Computed values

[evGW0@r2SCAN] Sn2PbSiO8 (space group Imm2): theoretical band gap = 2.0 eV
[r2SCAN] Zr3IrPdAuZn3 (space group P-6, hexagonal): theoretical band gap = 0.0 eV
[LDA] Mg2ScPb (space group P4/mmm, tetragonal): theoretical band gap = 0.0 eV
[HSE06] Pb3SeTe2 (space group P-3m1): theoretical band gap = 0.9 eV
[HSE06] Hg4CdSe5 (space group I-4m2, tetragonal): theoretical band gap = 0.1 eV
[r2SCAN] RbK3O(NO2)2 (space group Immm, orthorhombic): theoretical band gap = 0.1 eV
[r2SCAN+rVV10] NpHIBr (space group R3m): theoretical band gap = 1.8 eV
[SOGGA11] YC (space group P63/mmc): theoretical band gap = 0.0 eV
[r2SCANh] SrCa3La2As2O12 (space group P1): theoretical band gap = 5.6 eV
[HSE06] K2ThI4Br2 (space group C2/m, monoclinic): theoretical band gap = 4.0 eV
[r2SCAN-L] rhombohedral boron nitride, external pressure of 3 GPa: theoretical band gap = 4.2 eV [expt.: BN (3-layer polytype, R3m) at ambient pressure: optical gap = 5.95 eV (8 K, micro-photoluminescence)]
[GW (G0W0 from PBEsol)] CaSn2S5 (space group Pmmn, orthorhombic), two-dimensional (2D) nanosheet, 1 layer thick: theoretical band gap = 3.2 eV
[HSE06] Sr2Pd4PtSn3 (space group P-4m2, tetragonal): theoretical band gap = 0.0 eV
[r2SCAN0] RbPb2Br5 (space group I4/mcm, tetragonal), cell and ions relaxed in r2SCAN+rVV10: theoretical band gap = 4.8 eV [expt.: optical gap = 3.51 eV (tetragonal layered, powder, optical absorption spectroscopy)]
[HSE06] Pt3Cd (space group P-6m2, hexagonal): theoretical band gap = 0.0 eV
[HSE06] Nb5S8 (space group C2/m, monoclinic): theoretical band gap = 0.0 eV
[r2SCAN] Ga2PN (space group Cm) (remark: doubtful: the gap is so narrow that the bands may be crossed or inverted): theoretical band gap = 0.1 eV
[DD-RSH-CAM] B3 calcium sulphide: theoretical band gap = 5.9 eV [expt.: CaS (Fm-3m): band gap = 4.4 eV (indirect)]
[HSE06] quadruple perovskite NdCu3Fe4O12 (remark: 4f levels left out): theoretical band gap = 2.1 eV
[MGGAC] AlS (space group P63/mmc), on the lattice of GaS: theoretical band gap = 2.2 eV
[r2SCAN] NiRuS4 (space group P21/c, monoclinic): theoretical band gap = 0.5 eV
[HSE06] Cs3Cu2MnCl8 (space group P21/m): theoretical band gap = 0.0 eV
[HSE06] Hf3TiC2N2 (space group Cmmm, orthorhombic): theoretical band gap = 0.0 eV
[r2SCAN+U] Fe3Sb4O6F6 (space group R3m, rhombohedral): theoretical band gap = 1.4 eV
[r2SCAN] BaPtZn3 (space group Cmc21), (010) surface, 18.0 Å film: theoretical band gap = 0.0 eV
[PBEsol] Hf6ZrTiRh4 (space group I4mm): theoretical band gap = 0.0 eV
[r2SCAN] Sc2LiCuO4 (space group R-3m, rhombohedral), superlattice with a 1 + 1 repeat: theoretical band gap = 2.6 eV
[HSE06] Al2SiTe (space group I-42d, tetragonal): theoretical band gap = 1.6 eV
[HSE06] HfZr2N4 (space group Pnma, orthorhombic): theoretical band gap = 0.7 eV
[HSE06] Ni5Pt3Sn8 (space group C2/m): theoretical band gap = 0.0 eV
[r2SCAN] LaRuIrGe2 (space group I-4m2, tetragonal): theoretical band gap = 0.0 eV
[HSE06] Fr2MnI6 (space group Fm-3m, cubic): theoretical band gap = 0.0 eV